DFT results

tetragonal BAs (space group P42/mnm, tetragonal); DFT (r2SCAN); modulus of rigidity (G): 107 GPa; Young's modulus (Y): 252 GPa [lab value: BAs (cubic, F-43m): shear modulus = 128 GPa, Young's modulus = 388 GPa (single crystal)]
tetragonal Ta2B (space group I4/m, tetragonal); DFT (r2SCAN); modulus of rigidity (G): 186 GPa; Young's modulus (Y): 449 GPa
tetragonal Y2RuPt (space group P4/mmm, tetragonal); DFT (r2SCAN); modulus of rigidity (G): 53.0 GPa; Young's modulus (Y): 139 GPa; Poisson's ratio σ: 0.31; calculated density: 9.72 g/cm³; K: 122 GPa; universal anisotropy: 0.17
monoclinic C3H5N2NaO4S (space group P21/c, monoclinic); r2SCAN+rVV10; modulus of rigidity (G): 12.6 GPa; Young's modulus (Y): 32.3 GPa; Poisson's ratio σ: 0.28; calculated density: 1.96 g/cm³; K: 22.9 GPa; universal anisotropy: 2.1
Pb7Bi4Se13 (space group C2/m); r2SCAN+rVV10; modulus of rigidity (G): 21 GPa; Young's modulus (Y): 55 GPa
rhombohedral AuOCl (space group R-3, rhombohedral); DFT (r2SCAN); modulus of rigidity (G): 19.1 GPa; Young's modulus (Y): 51.4 GPa; Poisson's ratio σ: 0.34; calculated density: 7.08 g/cm³; K: 53.7 GPa; universal anisotropy: 2.0
tetragonal In4As3Se (space group I-42m, tetragonal); r2SCAN+rVV10; modulus of rigidity (G): 11.3 GPa; Young's modulus (Y): 31.5 GPa; Poisson's ratio σ: 0.40; calculated density: 5.37 g/cm³; K: 50.7 GPa; universal anisotropy: 0.08
hexagonal Ti6CoSn2 (space group P-62m, hexagonal); DFT (r2SCAN); modulus of rigidity (G): 63.9 GPa; Young's modulus (Y): 163 GPa; Poisson's ratio σ: 0.27; calculated density: 6.15 g/cm³; K: 118 GPa; universal anisotropy: 0.15
orthorhombic Ti5Co6Ga (space group Immm, orthorhombic); DFT (r2SCAN); modulus of rigidity (G): 96.4 GPa; Young's modulus (Y): 242 GPa; Poisson's ratio σ: 0.26; calculated density: 7.04 g/cm³; K: 167 GPa; universal anisotropy: 0.05
Ge3Sb4O12 (space group I-43d); DFT (r2SCAN); modulus of rigidity (G): 37.4 GPa; Young's modulus (Y): 83.6 GPa; Poisson's ratio σ: 0.12; calculated density: 5.07 g/cm³; K: 36.4 GPa; universal anisotropy: 0.03
AuIrS2 (space group P63/mmc); DFT (r2SCAN); modulus of rigidity (G): 40.4 GPa; Young's modulus (Y): 110 GPa; Poisson's ratio σ: 0.36; calculated density: 9.79 g/cm³; K: 123 GPa; universal anisotropy: 2.1
tetragonal Ta4Nb4Pt (space group I4/mmm, tetragonal); DFT (r2SCAN); modulus of rigidity (G): 70.5 GPa; Young's modulus (Y): 190 GPa; Poisson's ratio σ: 0.35; calculated density: 13.5 g/cm³; K: 206 GPa; universal anisotropy: 0.03
Mg4Pt2GaGe (space group P-6m2); DFT (r2SCAN); modulus of rigidity (G): 59.3 GPa; Young's modulus (Y): 148 GPa; Poisson's ratio σ: 0.25; calculated density: 7.41 g/cm³; K: 95.8 GPa; universal anisotropy: 0.28
orthorhombic ordered BaTe0.5Se0.5 (space group Pmmn, orthorhombic); r2SCAN+rVV10; modulus of rigidity (G): 20.8 GPa; Young's modulus (Y): 52.4 GPa; Poisson's ratio σ: 0.26; calculated density: 5.05 g/cm³; K: 36.0 GPa; universal anisotropy: 1.3
orthorhombic CrCoP2 (space group Pmc21, orthorhombic); DFT (r2SCAN); modulus of rigidity (G): 121 GPa; Young's modulus (Y): 290 GPa; Poisson's ratio σ: 0.20; calculated density: 5.99 g/cm³; K: 160 GPa; universal anisotropy: 0.27
orthorhombic ZrVAl (space group Imma, orthorhombic); DFT (r2SCAN); modulus of rigidity (G): 69.7 GPa; Young's modulus (Y): 173 GPa; Poisson's ratio σ: 0.24; calculated density: 5.23 g/cm³; K: 112 GPa; universal anisotropy: 0.24
CaPdGa (space group Pnma); DFT (r2SCAN); modulus of rigidity (G): 15.2 GPa; Young's modulus (Y): 42.6 GPa; Poisson's ratio σ: 0.40; calculated density: 5.96 g/cm³; K: 67.4 GPa; universal anisotropy: 4.7
rhombohedral BaSrNiRh (space group R3m, rhombohedral); r2SCAN+rVV10; modulus of rigidity (G): 8.7 GPa; Young's modulus (Y): 23.4 GPa; Poisson's ratio σ: 0.34; calculated density: 5.10 g/cm³; K: 19.5 GPa
tetragonal AuAl (space group I41/amd, tetragonal); DFT (r2SCAN); modulus of rigidity (G): 39 GPa; Young's modulus (Y): 105 GPa
tetragonal MnNi4Pt4 (space group I4/mmm, tetragonal); DFT (r2SCAN); modulus of rigidity (G): 95.3 GPa; Young's modulus (Y): 249 GPa; Poisson's ratio σ: 0.31; calculated density: 15 g/cm³; K: 216 GPa; universal anisotropy: 0.67
tetragonal Fe2PdPt4Cu (space group P4mm, tetragonal); DFT (r2SCAN); modulus of rigidity (G): 79.2 GPa; Young's modulus (Y): 212 GPa; Poisson's ratio σ: 0.34; calculated density: 15.6 g/cm³; K: 218 GPa; universal anisotropy: 0.67
cubic CaGd2O4 (space group Fd-3m, cubic); DFT (r2SCAN); modulus of rigidity (G): 46.0 GPa; Young's modulus (Y): 122 GPa; Poisson's ratio σ: 0.32; calculated density: 6.03 g/cm³; K: 114 GPa; universal anisotropy: 0.32
Tl4O3 (space group P21/m); r2SCAN+rVV10; modulus of rigidity (G): 16.9 GPa; Young's modulus (Y): 43.2 GPa; Poisson's ratio σ: 0.28; calculated density: 10.6 g/cm³; K: 31.2 GPa; universal anisotropy: 0.57
orthorhombic La5RuSn2 (space group Pbam, orthorhombic); DFT (r2SCAN); modulus of rigidity (G): 23.4 GPa; Young's modulus (Y): 60.7 GPa; Poisson's ratio σ: 0.29; calculated density: 6.71 g/cm³; K: 48.1 GPa; universal anisotropy: 0.39
NaCuZrTe3 (space group Pnma); r2SCAN+rVV10; modulus of rigidity (G): 15.0 GPa; Young's modulus (Y): 39.1 GPa; Poisson's ratio σ: 0.30; calculated density: 5.76 g/cm³; K: 30.1 GPa; universal anisotropy: 1.9
cubic Co6PdPt (space group Fm-3m, cubic); DFT (r2SCAN); modulus of rigidity (G): 79 GPa; Young's modulus (Y): 209 GPa
rhombohedral AlVO3 (space group R3c, rhombohedral); r2SCAN+U; modulus of rigidity (G): 102 GPa; Young's modulus (Y): 267 GPa
tetragonal TiMoAl6 (space group P4/mmm, tetragonal); DFT (r2SCAN); modulus of rigidity (G): 106 GPa; Young's modulus (Y): 251 GPa
rhombohedral Ta7W (space group R-3m, rhombohedral); r2SCAN+rVV10; modulus of rigidity (G): 71 GPa; Young's modulus (Y): 192 GPa
FeAl2O4 (space group I41/amd); r2SCAN+U; modulus of rigidity (G): 86 GPa; Young's modulus (Y): 227 GPa [lab value: FeAl2O4 (Fd-3m): shear modulus = 84.5 GPa (single crystal, MHz ultrasonics)]
monoclinic Li5Cr6O12 (space group C2/c, monoclinic); r2SCAN+U; modulus of rigidity (G): 88 GPa; Young's modulus (Y): 217 GPa
Cs3Rb2TlBr6 (space group C2/m); r2SCAN+rVV10; modulus of rigidity (G): 6.3 GPa; Young's modulus (Y): 16.7 GPa; Poisson's ratio σ: 0.32; calculated density: 4.07 g/cm³; K: 15.7 GPa; universal anisotropy: 6.0